First-principles data

Li3MnOF3 [P4/nmm, no. 129]
functional: harmonic phonons (r2SCAN+U, with PBEsol+U's Born charges)
r2SCAN+U top-to-bottom frequency ratio of the first phonon gap (1 if gapless): 1
r2SCAN+U ZPE: 54.3 meV/atom
S_vib (298 K, r2SCAN+U): 170.4 J/(mol K)
phonon heat capacity at 298 K in the harmonic approximation (r2SCAN+U): 166.4 J/(mol K)

Li2CrO3 [C2/m, no. 12]
functional: harmonic phonons (r2SCAN+U, with PBEsol+U's Born charges)
r2SCAN+U top-to-bottom frequency ratio of the first phonon gap (1 if gapless): 1
r2SCAN+U ZPE: 74.9 meV/atom
S_vib (298 K, r2SCAN+U): 85.2 J/(mol K)
phonon heat capacity at 298 K in the harmonic approximation (r2SCAN+U): 109.2 J/(mol K)

NiF3 [R-3]
functional: harmonic phonons (r2SCAN+U, with PBEsol+U's Born charges)
r2SCAN+U top-to-bottom frequency ratio of the first phonon gap (1 if gapless): 1.22
r2SCAN+U ZPE: 62.5 meV/atom
S_vib (298 K, r2SCAN+U): 78.0 J/(mol K)
phonon heat capacity at 298 K in the harmonic approximation (r2SCAN+U): 78.8 J/(mol K)

Li2TiO3 [C2/c, no. 15]
functional: r2SCAN+U, harmonic
r2SCAN+U top-to-bottom frequency ratio of the first phonon gap (1 if gapless): 1.02
r2SCAN+U ZPE: 73.4 meV/atom
S_vib (298 K, r2SCAN+U): 90.6 J/(mol K)
observed: Li2TiO3 (A): standard entropy = 91.76 J/(mol K) (298 K)

LiCrF4 [Cmmm, no. 65]
functional: harmonic phonons (r2SCAN+U, with PBEsol+U's Born charges)
r2SCAN+U top-to-bottom frequency ratio of the first phonon gap (1 if gapless): 1
r2SCAN+U ZPE: 61.5 meV/atom
S_vib (298 K, r2SCAN+U): 116.4 J/(mol K)
phonon heat capacity at 298 K in the harmonic approximation (r2SCAN+U): 118.8 J/(mol K)

PbV2O7 [R-3, no. 148]
functional: r2SCAN+U, harmonic
r2SCAN+U top-to-bottom frequency ratio of the first phonon gap (1 if gapless): 1.04
r2SCAN+U ZPE: 71.8 meV/atom
S_vib (298 K, r2SCAN+U): 217 J/(mol K)

Li7Cr2O6F3 [C2/m]
functional: harmonic phonons (r2SCAN+U, with PBEsol+U's Born charges)
r2SCAN+U top-to-bottom frequency ratio of the first phonon gap (1 if gapless): 1
r2SCAN+U ZPE: 70.5 meV/atom
S_vib (298 K, r2SCAN+U): 275 J/(mol K)
phonon heat capacity at 298 K in the harmonic approximation (r2SCAN+U): 338 J/(mol K)

Li3UO4 [I4/mmm, no. 139]
functional: harmonic phonons (r2SCAN+U, with PBE+U's Born charges)
r2SCAN+U top-to-bottom frequency ratio of the first phonon gap (1 if gapless): 1.08
r2SCAN+U ZPE: 58.6 meV/atom
S_vib (298 K, r2SCAN+U): 168.0 J/(mol K)
phonon heat capacity at 298 K in the harmonic approximation (r2SCAN+U): 161.6 J/(mol K)

spinel ZnFe2O4 [Fd-3m]
functional: harmonic phonons (r2SCAN+U, with PBEsol+U's Born charges)
r2SCAN+U top-to-bottom frequency ratio of the first phonon gap (1 if gapless): 1
r2SCAN+U ZPE: 65.1 meV/atom
S_vib (298 K, r2SCAN+U): 127.4 J/(mol K)
phonon heat capacity at 298 K in the harmonic approximation (r2SCAN+U): 135.8 J/(mol K)
observed: standard entropy = 150.6 J/(mol K) (powder, 298.15 K, adiabatic calorimetry), heat capacity = 136.8 J/(mol K) (ceramic, 292.86 K)

cubic perovskite SrMnO3
functional: harmonic phonons (r2SCAN+U, with PBE+U's Born charges)
r2SCAN+U top-to-bottom frequency ratio of the first phonon gap (1 if gapless): 1.18
r2SCAN+U ZPE: 60.8 meV/atom
S_vib (298 K, r2SCAN+U): 100.5 J/(mol K)
phonon heat capacity at 298 K in the harmonic approximation (r2SCAN+U): 99.5 J/(mol K)
wavenumber of the octahedral tilting phonon from r2SCAN with a Hubbard U correction (negative when imaginary): 31 1/cm

AlTiO3 [Pnma, no. 62]
functional: r2SCAN+U, harmonic
r2SCAN+U top-to-bottom frequency ratio of the first phonon gap (1 if gapless): 1
r2SCAN+U ZPE: 80.4 meV/atom
S_vib (298 K, r2SCAN+U): 69.5 J/(mol K)

trirutile LiZnCrF6 [P42nm, no. 102]
functional: harmonic phonons (r2SCAN+U, with PBEsol+U's Born charges)
r2SCAN+U top-to-bottom frequency ratio of the first phonon gap (1 if gapless): 1
r2SCAN+U ZPE: 56.8 meV/atom
S_vib (298 K, r2SCAN+U): 189.9 J/(mol K)
phonon heat capacity at 298 K in the harmonic approximation (r2SCAN+U): 183.6 J/(mol K)

FeO [C2/c, no. 15]
functional: harmonic phonons (r2SCAN+U, with PBEsol+U's Born charges)
r2SCAN+U top-to-bottom frequency ratio of the first phonon gap (1 if gapless): 1
r2SCAN+U ZPE: 53.3 meV/atom
S_vib (298 K, r2SCAN+U): 43.6 J/(mol K)
phonon heat capacity at 298 K in the harmonic approximation (r2SCAN+U): 41.8 J/(mol K)
observed: FeO (Fm-3m): heat capacity = 51.1 J/(mol K) (298 K); FeO (wüstite, Fm-3m): standard entropy = 60.75 J/(mol K) (298.15 K, actual composition about Fe0.95O)